First-principles data

formula & space group & theory & remark & result & experiment \\
\hline
BaF$_7$V & P2$_1$/m & hybrid DFT (HSE06) & - & electronic dielectric constant 2.65; optical index n 1.63; refractive index anisotropy (Δn) 0.056; reflectance in the transparent region below the gap 0.057; electronic polarizability α$_e$ 10.4 Å³ per formula unit & - \\
AuIn$_5$S$_8$ & F$\bar{4}$3m & hybrid DFT (HSE06) & - & electronic dielectric constant 7.28; optical index n 2.70; refractive index anisotropy (Δn) 0.000; reflectance in the transparent region below the gap 0.211; electronic polarizability α$_e$ 51.7 Å³ per formula unit & - \\
thorium dioxide & Fm$\bar{3}$m & hybrid DFT (HSE06) & - & electronic dielectric constant 4.27; optical index n 2.07; refractive index anisotropy (Δn) 0.000; reflectance in the transparent region below the gap 0.121; electronic polarizability α$_e$ 5.47 Å³ per formula unit & electronic permittivity 4.7 (295 K, infrared ellipsometry), refractive index 2.17 (at 589 nm) \\
BaNi$_2$O$_7$Sn$_2$ & I4/mmm & r²SCAN+U and HSE06 & - & electronic dielectric constant 4.22; ionic contribution to the dielectric constant 10.6; optical index n 2.06; refractive index anisotropy (Δn) 0.011; reflectance in the transparent region below the gap 0.119; electronic polarizability α$_e$ 18.1 Å³ per formula unit & - \\
MgSc2HfS6 & R3 & hybrid DFT (HSE06) & - & electronic dielectric constant 6.50; optical index n 2.55; refractive index anisotropy (Δn) 0.021; reflectance in the transparent region below the gap 0.191; electronic polarizability α$_e$ 32.5 Å³ per formula unit & - \\
AlCrMnO$_4$ spinel & Imma & hybrid DFT (HSE06) & - & electronic dielectric constant 3.85; optical index n 1.96; refractive index anisotropy (Δn) 0.073; reflectance in the transparent region below the gap 0.106; electronic polarizability α$_e$ 8.39 Å³ per formula unit & - \\
CoCs$_2$Se$_2$ & Ibam & hybrid DFT (HSE06) & - & electronic dielectric constant 4.20; optical index n 2.05; refractive index anisotropy (Δn) 0.241; reflectance in the transparent region below the gap 0.118; electronic polarizability α$_e$ 21.1 Å³ per formula unit & - \\
K2Mg(SO4)2·6H2O & P21/c & DFT (r2SCAN) & - & electronic dielectric constant 2.18; ionic contribution to the dielectric constant 3.06; optical index n 1.48; refractive index anisotropy (Δn) 0.016; reflectance in the transparent region below the gap 0.037; electronic polarizability α$_e$ 21.8 Å³ per formula unit & refractive index 1.4629 (picromerite, at 589 nm, anisotropic crystal), size of the birefringence 0.015 (picromerite) \\
GeNa$_2$O$_5$Ti & P4/nmm & DFT (r2SCAN) & - & electronic dielectric constant 3.16; ionic contribution to the dielectric constant 7.52; optical index n 1.78; refractive index anisotropy (Δn) 0.155; reflectance in the transparent region below the gap 0.078; electronic polarizability α$_e$ 11.3 Å³ per formula unit & - \\
CrFO$_4$S & C2/c & r²SCAN+U and HSE06 & - & electronic dielectric constant 2.98; ionic contribution to the dielectric constant 3.50; optical index n 1.73; refractive index anisotropy (Δn) 0.077; reflectance in the transparent region below the gap 0.071; electronic polarizability α$_e$ 7.61 Å³ per formula unit & - \\
CoHfF6 & R-3 & r²SCAN+U and HSE06 & - & electronic dielectric constant 2.13; ionic contribution to the dielectric constant 3.76; optical index n 1.46; refractive index anisotropy (Δn) 0.004; reflectance in the transparent region below the gap 0.035; electronic polarizability α$_e$ 7.75 Å³ per formula unit & - \\
GeN$_5$TaY$_2$ & Cmc2$_1$ & DFT (r2SCAN) & has imaginary modes & electronic dielectric constant 8.55; optical index n 2.92; refractive index anisotropy (Δn) 0.365; reflectance in the transparent region below the gap 0.240; electronic polarizability α$_e$ 18.6 Å³ per formula unit; frequency of the highest polar LO mode 866 cm-1 & - \\